Simulation summary

[r2SCAN] HfO2 (Pca21), vacancy of Hf next to interstitial H (remark: v_Hf–H_i(-5) may not be converged): transition level above valence band (-3/-5) = 4.36 eV
[r2SCAN+rVV10 with HSE06 band edges] B1 barium telluride, Sm at the Ba position (Sm_Ba) (remark: 4f levels left out): transition level above valence band (+1/0) = 2.26 eV, transition level below conduction band (+1/0) = 0.04 eV
[r2SCAN] InAlP2(001) contacted by In: interface energy = 0.41 J/m²
[r2SCAN] CaYPd2 (P4/mmm): states at the Fermi level = 0.49 per eV per atom
[r2SCAN shifted to the HSE06 gap + spin-orbit coupling] SrPb2MgCl8 (P2/m): refractive index at long wavelengths = 1.89, electronic permittivity = 3.58, refractive index at 589 nm = 1.95, birefringence at long wavelengths = 0.036, birefringence at 589 nm = 0.040, Abbe number = 21
[r2SCAN] 3C-SiC(001) contacted by WNi4: interface energy = 1.28 J/m²
[r2SCAN+rVV10] hexagonal antiperovskite Ba3BiN: shear modulus = 17 GPa, Young's modulus = 42 GPa
[HSE06] GaAl3AsBi3 (P3m1) (remark: without LO-TO splitting): highest zone-center phonon frequency = 348 cm-1
[r2SCAN] Sc4As3Se (Cmmm): elastic constant (C44) = 51.0 GPa, elastic constant (C55) = 85.7 GPa, elastic constant (C66) = 51.2 GPa
[r2SCAN+rVV10 with HSE06 band edges] HgI2 on GeI2: electron barrier from the lower sheet into the upper = -0.305 eV
[r2SCAN] lanthanum copper oxytelluride (P4/nmm): electronic permittivity = 8.00, ionic permittivity = 11.3, refractive index = 2.83, birefringence = 0.209, reflectance below the gap = 0.228, electronic polarisability = 13.7 Å³ per formula unit
[r2SCAN+rVV10] La3IrBiO (P21/m): resistivity times mean free path along worst axis = 68.0 ×10⁻¹⁶ Ω m²
[HSE06] cesium lead carbonate fluoride (P-6m2): computed least direct gap = 5.02 eV, computed band gap with spin-orbit coupling = 3.98 eV, computed least direct gap with spin-orbit coupling = 3.98 eV; vs experiment: optical gap 4.15 eV (at an unstated temperature, by UV-visible diffuse reflectance)
[vdW-DF-cx] TaSeCl (P2_1/m): net magnetic moment = 0.00 μB/atom
[HSE06] (11-20)-oriented Sr14Sn3As12 surface (R3), terminated by As over Sr, from the bulk band edges: surface electron affinity = 2.43 eV
[r2SCAN + spin-orbit coupling] half-Heusler niobium iron antimonide, holes (remark: The undoped crystal's own electrons and holes change the coefficient by 10 μV/K or more up to 10¹⁸ per cm³ at 600 K and up to 10¹⁹ at 900 K, and the second set's often at heavier doping and lower temperature too. Those values, of which some even have their sign reversed, hang on the gap, and on giving electrons and holes the same relaxation time. HSE06 gives these bands a gap of 1.25 eV): highest power factor over relaxation time (300 K) = 34 ×10¹⁰ W/(m K² s), highest power factor over relaxation time (600 K) = 87 ×10¹⁰ W/(m K² s), highest power factor over relaxation time (900 K) = 130 ×10¹⁰ W/(m K² s)
[r2SCAN] HfZrFeRu (F-43m): largest spin moment within a sphere = 1.28 μB
[r2SCAN] Ca2TiPt3Si4 (P-4m2): mean Bader charge (Ca) = 1.42 e, mean Bader charge (Ti) = 1.35 e, mean Bader charge (Pt) = -1.92 e, mean Bader charge (Si) = 0.39 e
[r2SCAN] tantalum dioxide (Fm-3m): formation energy = -2.60 eV/atom
[a fit to the RPA's screening (on r2SCAN's bands)] Zr3GeO8 (I-42m): inverse range of the screening = 1.49 Å⁻¹
[r2SCAN] W2Si (P4_2/mnm): volume = 14.5 Å³/atom
[r2SCAN + spin-orbit coupling] RbLiS (P4/nmm), holes: Seebeck coefficient at 300 K (doping 1e+18 per cm³) = 608 μV/K, Seebeck coefficient at 300 K (doping 1e+19 per cm³) = 412 μV/K, Seebeck coefficient at 300 K (doping 1e+20 per cm³) = 235 μV/K, Seebeck coefficient at 300 K (doping 1e+21 per cm³) = 108 μV/K
[r2SCAN+rVV10] melt-quenched amorphous In14Se19Si29Te38 (remark: a learned potential made the glass): electronic dielectric constant = 8.73, static dielectric constant = 14.9
[r2SCAN+rVV10] CsN3(112) (I4/mcm)/Ga2O3(100) (C2/m) stack: work of separation = 0.688 J/m², shortest distance across = 2.14 Å, interface dipole = -1.98 eV